Simulation summary

Q: What does r2SCAN+rVV10 give for tetragonal TeO₂(101) covered by hexagonal MoSe₂(0001)?
A: The work of separation is 0.269 J/m2, the smallest cross-interface atomic separation is 3.26 angstrom and the interfacial dipole shift is -0.0546 eV.

Q: What does r2SCAN+rVV10 with HSE06 band edges give for V(Na) in antifluorite Na₂Se (defect formation energy minimized over growth conditions) (remark: further charges may be stable)?
A: The formation energy at the VBM for charge state 0 is 1.03 eV and the formation energy at the VBM for charge state -1 is 2.17 eV.

Q: What does r2SCAN+rVV10 give for monoclinic Ca₂GaBiAs (space group P2₁/m, monoclinic)?
A: The ε_2 at 3 eV excluding the intraband (Drude) term is 12 and the ε_2 at 5 eV excluding the intraband (Drude) term is 8.1.

Task: estimate the r²SCAN result for Ba2TeF2 (space group P-3m1).
Answer: K_0 40 GPa

Q: What does PBEsol give for monoclinic NaIn₂GaBr₄ (space group P2/m, monoclinic)?
A: The lowest Γ-point phonon frequency excluding acoustic modes (imaginary reported as negative) is 18.50 1/cm.

Q: What does r²SCAN give for orthorhombic FeNiCu (space group Imm2, orthorhombic)?
A: The ε_2 at 3 eV excluding the intraband (Drude) term is 14 and the ε_2 at 5 eV excluding the intraband (Drude) term is 6.0.

Q: What does r2SCAN+D3(BJ)-ATM give for orthorhombic YInO₃ (space group Pnma, orthorhombic) (remark: without LO-TO splitting)?
A: The top zone-centre optical mode is 635 1/cm.
In experiments on YInO3 (P63cm), the highest zone-centre phonon is 611 cm⁻¹ (powder, 295 K, Raman).

Task: estimate the PBEsol result for Cd2Sn2As2BiSb (space group C2) (at 0.5 GPa).
Answer: calculated bandgap 0.00 eV

Q: What does r2SCAN shifted to the HSE06 gap + spin-orbit coupling give for orthorhombic Cs₂Pt₃Po₄ (space group Fmmm, orthorhombic)?
A: The static refractive index n(0) is 3.37, the high-frequency relative permittivity is 11.4, the refractive index at 589 nm is 3.35, the Δn(λ → ∞) is 0.131, the Δn(589 nm) is 1.023 and the direct-transition absorption onset at α = 1 × 10⁴ cm⁻¹ is 1.04 eV.

Q: What does r2SCAN with HSE06 band edges give for the AlN(10-10)/Ta₂C interface (remark: this method failed its lab check)?
A: The barrier height Φ_Bn is 2.63 eV and the barrier height Φ_Bp is 2.98 eV.

Q: What does r²SCAN give for monoclinic YBiO₄ (space group C2/c, monoclinic)?
A: The mean force-constant self-term for Y is 207 N/m, the mean force-constant self-term for Bi is 429 N/m and the mean force-constant self-term for O is 179 N/m.

Q: What does r²SCAN give for trigonal Ni₂Ga₂Ge (space group P-3m1, trigonal)?
A: The EFG tensor eigenvalue V_zz for Ni is -0.20 ×10²¹ V/m², the asymmetry parameter η of the Ni EFG tensor is 0.00, the absolute value of eQV_zz/h at the nickel nucleus is 0.782 MHz, the frequency of the uppermost Ni NQR line is 0.391 MHz, the EFG tensor eigenvalue V_zz for Ga is -5.83 ×10²¹ V/m² and the asymmetry parameter η of the Ga EFG tensor is 0.00.

Task: estimate the r²SCAN result for cubic Ni₅GaSe₈ (space group F-43m, cubic).
Answer: free-carrier plasma frequency 2.48 eV, rms Fermi velocity ⟨v_F²⟩^(1/2) 3.50 ×10⁵ m/s, electrical resistivity times electron MFP 30.5 ×10⁻¹⁶ Ω m² and spin polarization of the current 100 %

Q: What does PBEsol give for monoclinic WMo₂O₈ (space group C2/m, monoclinic)?
A: The calculated bandgap is 0.00 eV.

Task: estimate the r2SCAN+rVV10 result for monoclinic FeNbTe₃ (space group P2₁/m, monoclinic).
Answer: single-axis rms displacement u_rms (Fe, 298 K) 0.101 angstrom, single-axis rms displacement u_rms (Nb, 298 K) 0.089 angstrom and single-axis rms displacement u_rms (Te, 298 K) 0.097 angstrom

Q: What does r²SCAN give for tetragonal MgNb₂Ir₃ (space group P4/mmm, tetragonal)?
A: The lightness in the CIE L*a*b* color space is 80, the CIELAB a* (+ red, − green) is -2, the CIE 1976 b* coordinate is -1 and the C* (CIELAB color) is 3.

Task: estimate the r2SCAN+rVV10 result for Pnma NaMgF3(010) on P42/nmc HfO2(100).
Answer: work of separation 1.29 J/m2, smallest cross-interface atomic separation 2.06 angstrom and interfacial dipole shift 0.00538 eV

Task: estimate the r²SCAN result for monoclinic CsRbCN₂ (space group Cm, monoclinic).
Answer: absolute value of eQV_zz/h at the rubidium nucleus 6.19 MHz, frequency of the uppermost Rb NQR line 3.27 MHz, EFG tensor eigenvalue V_zz for C -3.83 ×10²¹ V/m² and asymmetry parameter η of the C EFG tensor 0.02

Task: estimate the r²SCAN result for Zr(Ta) in rhombohedral TaWMo₄Al₂ (space group R-3m, rhombohedral) (site fraction 1/4).
Answer: substitution energy 0.60 eV

Q: What does r2SCAN+rVV10 give for Pnma ZrPtGe(001) on Pmn21 Cu2CdSiSe4(010)?
A: The smallest cross-interface atomic separation is 2.46 angstrom and the interfacial dipole shift is -0.05 eV.

Q: What does r²SCAN give for hexagonal Hf₃Ti₂Ir₃ (space group P6₃/mcm, hexagonal)?
A: The net magnetic moment μ is 0.00 μB/atom.

Task: estimate the r²SCAN result for rhombohedral Sr₃Pt₇Cu₂ (space group R-3m, rhombohedral).
Answer: real part of the relative permittivity at 633 nm -6.4 and imaginary part of the relative permittivity at 633 nm 23

Task: estimate the r²SCAN result for monoclinic Sc₅ZrC₄ (space group C2/m, monoclinic).
Answer: stiffness coefficient c11 263 GPa, stiffness coefficient c12 59.9 GPa, stiffness coefficient c13 48.9 GPa, stiffness coefficient c22 274 GPa, stiffness coefficient c23 52.0 GPa and stiffness coefficient c33 212 GPa

Task: estimate the r2SCAN+rVV10 result for monoclinic GeP (for T = 300 K).
Answer: phonon frequency at which cumulative κ_lat reaches 50% of the total 68 1/cm and phonon frequency at which cumulative κ_lat reaches 90% of the total 135 1/cm